Simulation summary

Calculations on In$_{3}$Mg$_{2}$MnS$_{8}$ in R$\bar{3}$m with r2SCAN meta-GGA yield a lattice constant a of 7.582 Å, a lattice constant c of 18.33 Å, a density of 3.847 g/cm³, a mean distance to the nearest neighbour of 2.489 Å, a shortest distance from S to its first shell of neighbours of 2.435 Å and a longest distance from S to its first shell of neighbours of 2.623 Å.
When S3Th2 (Pnma) is measured, a = 10.99, b = 3.96, c = 10.85 Å (diffraction, on the paper's own axes). Calculations on S$_{3}$Th$_{2}$ in Pnma with MS2 yield a lattice constant a of 10.818 Å, a lattice constant b of 3.903 Å and a lattice constant c of 10.859 Å.
With DFT (PBEsol), we obtain for Ba6BiB3S12 in P21/c a lattice constant a of 12.767 Å, a lattice constant b of 20.934 Å, a lattice constant c of 8.254 Å and a cell angle β of 101.49 degrees.
With r2SCAN meta-GGA, we obtain for Al$_{2}$As$_{2}$GaSb in Cm a lattice constant a of 13.68 Å, a lattice constant b of 4.131 Å, a lattice constant c of 5.833 Å, a density of 4.399 g/cm³, a mean distance to the nearest neighbour of 2.490 Å and a β of the conventional cell of 115.2 °.
Calculations on the Au$_\text{Pd}$ defect (5-fold site) in Al$_{4}$LaPd$_{2}$Si in P4/nmm (substituted fraction x = 1/8) with r2SCAN meta-GGA yield a lattice constant a of 6.000 Å, a lattice constant c of 8.265 Å, a mean distance from the doped site to its 5 nearest neighbours of 2.579 Å and a change in volume per atom of 0.490 %.
Calculations on Sn3S3Se2Te in Cm with HSE06+D3 yield a lattice constant a of 19.60 Å, a lattice constant b of 3.786 Å, a lattice constant c of 6.324 Å, a density of 5.222 g/cm³, a mean distance to the nearest neighbour of 2.640 Å and a β of the conventional cell of 90.22 °.
Calculations on CoIr$_{7}$Ru$_{4}$ in C2 ([010] axis strained uniaxially by -2.4%) with r2SCAN meta-GGA yield a lattice constant a of 8.916 Å, a lattice constant b of 7.863 Å, a lattice constant c of 4.681 Å, a density of 18.57 g/cm³, a mean distance to the nearest neighbour of 2.602 Å and a shortest distance from Ru to its first shell of neighbours of 2.594 Å.
With r2SCAN meta-GGA, we obtain for Sc2CuInO5 in P3m1 (at 3 GPa) a lattice constant a of 3.244 Å, a lattice constant c of 11.76 Å, a density of 5.396 g/cm³, a mean distance to the nearest neighbour of 2.084 Å, a shortest distance from O to its first shell of neighbours of 1.973 Å and a longest distance from O to its first shell of neighbours of 2.392 Å.
With r2SCAN meta-GGA, we obtain for Au3AgZn4 in R-3m a lattice constant a of 4.449 Å, a lattice constant c of 21.82 Å, a density of 12.79 g/cm³, a mean distance to the nearest neighbour of 2.695 Å, a shortest distance from Zn to its first shell of neighbours of 2.680 Å and a longest distance from Zn to its first shell of neighbours of 3.147 Å.
Calculations on ZnHfO3 in Pnma with r2SCAN meta-GGA yield a lattice constant a of 5.393 Å, a lattice constant b of 7.836 Å, a lattice constant c of 5.308 Å, a density of 8.643 g/cm³, a mean distance to the nearest neighbour of 2.021 Å and a mean distance from Hf to its 6 nearest neighbours of 2.079 Å.
Calculations on Sc$_{6}$SnTe$_{10}$ in R$\bar{3}$m with HSE06+D3 yield a lattice constant a of 4.162 Å, a lattice constant c of 103.6 Å, a density of 5.332 g/cm³, a mean distance to the nearest neighbour of 2.901 Å, a shortest distance from Sn to its first shell of neighbours of 3.108 Å and a longest distance from Sn to its first shell of neighbours of 3.108 Å.
Calculations on Nb2Pd in Fmmm (+0.5% biaxial strain in the (100) plane) with r2SCAN meta-GGA yield a lattice constant a of 3.567 Å, a lattice constant b of 4.320 Å, a lattice constant c of 13.11 Å, a density of 9.610 g/cm³, a mean distance to the nearest neighbour of 2.783 Å and a shortest distance from Nb to its first shell of neighbours of 2.783 Å.